{"compound": "C₄H₄MnN₈O₂", "space_group": "#14", "method": "HSE06", "computed least direct gap [eV]": 2.13}
{"compound": "BAsO3", "space_group": "Pna21", "method": "HSE06", "computed least direct gap [eV]": 6.33}
{"compound": "ordered Na₀.₅Li₀.₅H", "space_group": "#166", "method": "HSE06", "computed least direct gap [eV]": 5.22, "computed band gap with spin-orbit coupling [eV]": 5.15}
{"compound": "O4 Rb5 Sm1", "space_group": "#59", "method": "r2SCAN+rVV10", "remark": "4f levels left out", "computed least direct gap [eV]": 1.99}
{"compound": "CaC2-type SrC₂", "method": "OFR2", "computed least direct gap [eV]": 2.43}
{"compound": "C14H10ClNO2", "space_group": "P-1", "method": "HSE06", "computed least direct gap [eV]": 4.71, "computed band gap with spin-orbit coupling [eV]": 4.71}
{"compound": "Ba2 O6 Pu1 Rb3", "space_group": "#12", "method": "HSE06", "computed least direct gap [eV]": 3.09}
{"compound": "Li3 Pm2 Te6 Y1", "space_group": "#12", "method": "HSE06", "remark": "4f levels left out", "computed least direct gap [eV]": 2.10, "computed band gap with spin-orbit coupling [eV]": 1.16, "computed least direct gap with spin-orbit coupling [eV]": 2.02}
{"compound": "Ac1 S6 Tb3", "space_group": "#11", "method": "HSE06", "remark": "4f levels left out", "computed least direct gap [eV]": 1.94, "computed band gap with spin-orbit coupling [eV]": 1.91, "computed least direct gap with spin-orbit coupling [eV]": 1.91}
{"compound": "Ba2BiTaO6", "space_group": "R-3", "experiment": "Ba2BiTaO6 (R-3): band gap = 3.2 eV (film, 40 nm, optical absorption)", "method": "HSEsol", "computed least direct gap [eV]": 3.50, "computed band gap with spin-orbit coupling [eV]": 2.90, "density [g/cm³]": 8.25, "energy above competing phases [meV/atom]": 14}
{"compound": "O5 Ta2", "space_group": "#5", "experiment": "O5 Ta2 (Amm2): band gap = 4.0 eV (powder, diffuse reflectance)", "method": "HSE06", "computed least direct gap [eV]": 4.42}
{"compound": "Al1 H4", "space_group": "#162", "method": "HSE06", "computed least direct gap [eV]": 5.30, "computed band gap with spin-orbit coupling [eV]": 5.18}